{"formula": "KLaC2O6 (100)", "sg": "Pmn2_1", "case": "10.2 Å film", "xc": "PBE", "surface ionization energy [eV]": 5.84}
{"formula": "TiAl2Ru3", "sg": "P4/mmm", "xc": "r2SCAN", "formation energy [eV per atom]": -0.80}
{"formula": "Mn4FeCo7Si4", "sg": "Amm2", "xc": "r2SCAN", "largest atomic moment [μB]": 3.18, "magnetisation [T]": 1.25, "size of the spin polarisation at Fermi level [%]": 100}
{"formula": "Tl2AuNbO4", "sg": "Amm2", "xc": "HSE06", "computed least direct gap [eV]": 2.37}
{"formula": "NaY3SiS7", "sg": "P6_3", "xc": "r2SCAN+rVV10", "density [g/cm³]": 3.71, "energy above competing phases [meV/atom]": 42, "cohesive energy [eV/atom]": 5.26, "experiment": "density 3.821 g/cm³ (hexagonal, single crystal, X-ray density)"}
{"formula": "2H-SnS2", "case": "+1% biaxial strain in the (0001) plane", "xc": "PBEsol on HSE06 bands+SOC", "electron mobility at 300 K (mean over directions) [cm²/(V s)]": 73.89, "electron mobility at 300 K (in the strained plane, on average) [cm²/(V s)]": 77.14, "electron mobility at 300 K (normal to the strained plane) [cm²/(V s)]": 67.38, "hole mobility at 300 K (mean over directions) [cm²/(V s)]": 22.06, "hole mobility at 300 K (in the strained plane, on average) [cm²/(V s)]": 6.413, "hole mobility at 300 K (normal to the strained plane) [cm²/(V s)]": 53.34, "experiment": "unstrained SnS2 (P-3m1): electron mobility 50 cm²/(V s) (single crystal)"}
{"formula": "SiOCl2", "sg": "P-1", "xc": "r2SCAN+D4", "density [g/cm³]": 2.08, "energy above competing phases [meV/atom]": 15}
{"formula": "crystal of silicon grown at 1200 °C with gallium impurities at a density of 10^18.5 cm⁻³", "xc": "r2SCAN", "log10 of the holes per cm³": 18.38, "acceptor level [eV]": 0.0398, "log10 of the solubility per cm³": 20.51}
{"formula": "BaCu2O2", "sg": "I41/amd", "xc": "r2SCAN", "volume [Å³ per atom]": 16.5, "experiment": "volume 16.48 Å³/atom (diffraction)"}
{"formula": "Zr2Te3I4", "sg": "Cm", "xc": "r2SCAN+D4", "density [g/cm³]": 5.22, "energy above competing phases [meV/atom]": 40}
{"formula": "InAlN2", "sg": "R-3m", "case": "on the lattice of ScAlN2", "xc": "PBEsol", "mean distance to the nearest neighbour [Å]": 2.094, "mean distance from the In site to its 6 nearest neighbours [Å]": 2.236}
{"formula": "half-Heusler LiAuSb", "xc": "PBE", "density [g/cm³]": 8.29, "energy above competing phases [meV/atom]": -80, "cohesive energy [eV/atom]": 2.92, "states at Fermi level [per eV per atom]": 0.40}
{"formula": "Bi2Ti3Sb2O12", "sg": "R3", "xc": "r2SCAN", "volume [Å³ per atom]": 13.1}
{"formula": "Li5Hg3", "sg": "R-3m", "xc": "r2SCAN, from the optical spectrum", "plasma energy of the free electrons [eV]": 5.94}
{"formula": "CsVF3", "sg": "P6_3/mmc", "xc": "r2SCAN+U", "density [g/cm³]": 4.36, "energy above competing phases [meV/atom]": 33}
{"formula": "U2WC3", "sg": "P-3m1", "xc": "r2SCAN", "density [g/cm³]": 14.73, "cohesive energy [eV/atom]": 7.18, "states at Fermi level [per eV per atom]": 0.70}